First-principles data

We ran DFT (r2SCAN) on TiAs2O7 (P21/c) (at 300 K) and found that its lattice contribution to the thermal conductivity is 2.8 W/m-K, its isotopically pure κph is 2.8 W/m-K, its phonon thermal conductivity for a grain size of 100 nm is 2.3 W/m-K, its phonon thermal diffusivity is 1.3 mm²/s, its volumetric heat capacity at constant volume is 2.14 MJ/(m³ K) and its heat-capacity-weighted anharmonic linewidth-to-frequency ratio in percent is 2.5. We ran r2SCAN+rVV10 on the silver copper chloride Ag2Cu2Cl5 (P21/m) and found that its formation energy is -0.7 eV atom⁻¹. We ran hybrid DFT (HSE06) on the zinc iron molybdenum oxide Zn3Fe4Mo6O24 (P-1) and found that its theoretical band-gap energy is 1.6 eV. When C30H28CuN8O6S2 (P-1) is calculated with r2SCAN+rVV10, the S NQCC (absolute value) is 34.3 MHz and the highest-frequency S NQR line is 17.2 MHz. We ran DFT (r2SCAN) on K4S2CO3 (P-6m2) and found that its mass density is 2.07 g/cm^3, its energy relative to competing phases is 28 meV atom⁻¹ and its atomisation energy per atom is 4.11 eV atom⁻¹. When Lu2Ir2O7 (Fd-3m) is calculated with DFT (r2SCAN), the binding energy per atom relative to free atoms (SOC included) is 6.02 eV atom⁻¹. We ran DFT (PBE) on KVO3 (potassium metavanadate) (Pbcm) and found that its volume is 17 Å³ per atom. As measured, it has a volume of 15.87 Å³/atom (diffraction). We ran r2SCAN + spin-orbit coupling on TlK2AsF6 (P1) and found that its spin splitting of the valence band is 0.00 meV, its linear spin-splitting coefficient for holes is 0.10 eV Å, its conduction band spin-splitting energy is 59 meV and its CB spin-splitting coefficient α is 0.48 eV Å.